Within r2SCAN, the barium strontium tantalum oxide Ba₄SrTa₄O₁₅ [P-3m1, No. 164] is found to have a heat of formation of -3.3 eV per atom.
Within r2SCAN, Ta2MnCoRu4 [P4/mmm] is found to have a heat of formation of -0.3 eV per atom.
Na2PdS2 [Immm] was studied in r2SCAN, where its heat of formation equals -1.0 eV per atom.
dibismuth tetroxide [P4₂/mnm, No. 136] (Imma symmetry before relaxation) was studied in rSCAN (remark: doubtful: it includes the strain energy of another functional's geometry), where its heat of formation equals -1.1 eV per atom.
U4Os7Si6 [Im-3m] was studied in r2SCAN, where its heat of formation equals -0.2 eV per atom.
Within r2SCAN, the tungsten ruthenium phosphide WRuP [Pnma, No. 62] is found to have a heat of formation of -0.4 eV per atom.
La₂Rh intermetallic [Pnma, No. 62] was studied in r2SCAN, where its heat of formation equals -0.6 eV per atom.
the lithium neptunium bromide LiNpBr₆ [R-3, No. 148] was studied in r2SCAN+rVV10, where its heat of formation equals -1.4 eV per atom.
iron platinum [P4/nmm, No. 129] was studied in PBEsol, where its heat of formation equals -0.1 eV per atom. Measurements on FePt (P4/mmm) find a formation enthalpy of -45.9 kJ/mol.
Within r2SCAN+D3(BJ), MgZn3Te4 [P-4m2] (remark: doubtful: it includes the strain energy of another functional's geometry) is found to have a heat of formation of -0.6 eV per atom.
the yttrium palladium silicide YPd₂Si₂ [I4/mmm, No. 139] was studied in r2SCAN+rVV10, where its heat of formation equals -1.0 eV per atom.
the scandium aluminum boride Sc₃Al₂B₂ [Cmmm, No. 65] was studied in r2SCAN+rVV10, where its heat of formation equals -0.6 eV per atom.
Within r2SCAN-L, As₃AlN₃Sb [Cm, No. 8] is found to have a heat of formation of 0.2 eV per atom.
Within r2SCAN, Zr₄MnCu intermetallic [I422, No. 97] is found to have a heat of formation of -0.1 eV per atom.
Within r2SCAN, Ba₂RhPdIn₆ intermetallic [Immm, No. 71] is found to have a heat of formation of -0.5 eV per atom.
the zirconium niobium carbide ZrNb₂C [Cmmm, No. 65] was studied in HSE06 (remark: doubtful: it includes the strain energy of another functional's geometry), where its heat of formation equals -0.5 eV per atom.
Within HSE06, the rubidium barium bismuth antimonide Rb₂Ba₂BiSb [P-4m2, No. 115] is found to have a heat of formation of -0.8 eV per atom.
Ta₅VIr₂ intermetallic [P-4m2, No. 115] was studied in r2SCAN, where its heat of formation equals -0.5 eV per atom.
Within PET-OMAD-S (machine-learned potential), PtSiGe [P4/nmm, No. 129] (1/1 superlattice) is found to have a heat of formation of -0.4 eV per atom.
Within r2SCAN+rVV10, the lanthanum bismuth telluride La₂BiTe₃ [Pccm, No. 49] is found to have a heat of formation of -1.5 eV per atom.
Within HSE06, the barium strontium titanium sulfide BaSrTiS₄ [P2₁/m, No. 11] is found to have a heat of formation of -2.0 eV per atom.
Within r2SCAN+U, CaMnO3 [I4/mcm] is found to have a heat of formation of -2.5 eV per atom. In experiments on CaMnO3 (Pnma), the formation enthalpy is -1238 kJ/mol (powder).
Within HSE06, Mo₃Rh₂Pt intermetallic [P3m1, No. 156] is found to have a heat of formation of 0.0 eV per atom.
Within r2SCAN+rVV10, Ba2BiH2 [I4/mmm] is found to have a heat of formation of -0.8 eV per atom.
GaAlN2 [P2/m] was studied in r2SCAN, where its heat of formation equals -0.8 eV per atom.
Within rMS-RPBEl, Al₂In₃As₂Sb₃ [R3m, No. 160] is found to have a heat of formation of -0.2 eV per atom.
the hafnium zirconium chromium nitride Hf₂ZrCrN₄ [Pmmm, No. 47] was studied in MS1, where its heat of formation equals -1.5 eV per atom.
Within r2SCAN, MnCo₃Ga₄ intermetallic [Cm, No. 8] is found to have a heat of formation of -0.1 eV per atom.
Within PBEsol, the lanthanum manganese rhodium boride La₂Mn₂Rh₃B₄ [Fmmm, No. 69] is found to have a heat of formation of -0.6 eV per atom.
TiIrRuAl6 [P4mm] was studied in WC (remark: doubtful: it includes the strain energy of another functional's geometry), where its heat of formation equals -0.4 eV per atom.
Within PET-OMat-S (machine-learned potential), L12 TiAl3 [Pm-3m] is found to have a heat of formation of -0.4 eV per atom. Measurements on TiAl3 (I4/mmm) find a formation enthalpy of -34 kcal/mol.
Ag₂BeGeS₄ [I-4, No. 82] was studied in WC (remark: doubtful: it includes the strain energy of another functional's geometry), where its heat of formation equals -0.4 eV per atom.